In the laboratory, Pt3Sn (Cu3Au type (L1_2), Pm-3m, Z = 1, from Sn-rich two-phase alloys, X-ray diffraction) shows a unit cell volume of 63.9 Å³. In the laboratory, C11H7O3Re (P-1, 44 atoms per cell, 150 K, diffraction) shows a unit cell volume of 505.4 Å³. According to lab measurements, Sn (α, gray (diamond structure), Fd-3m, 8 atoms per cell, 298 K) has a unit cell volume of 272.1 Å³. According to lab measurements, CaMgC2O6 (R-3, hexagonal axes, Z = 3, diffraction) has a unit cell volume of 319.4 Å³. In the laboratory, Li6PS5Cl (cubic, F-43m, 52 atoms per cell) shows a unit cell volume of 952.7 Å³. In the laboratory, H3C4S2BrO3 (Pccn, Z = 8, 298 K, diffraction) shows a unit cell volume of 1532 Å³. In the laboratory, EuCo2Ge2 (ThCr2Si2-type tetragonal, I4/mmm, Z = 2, 300 K, powder x-ray diffraction) shows a unit cell volume of 170.9 Å³. According to lab measurements, NiO6N8H12 (P-3c1, 54 atoms per cell, 150 K, diffraction) has a unit cell volume of 429.7 Å³.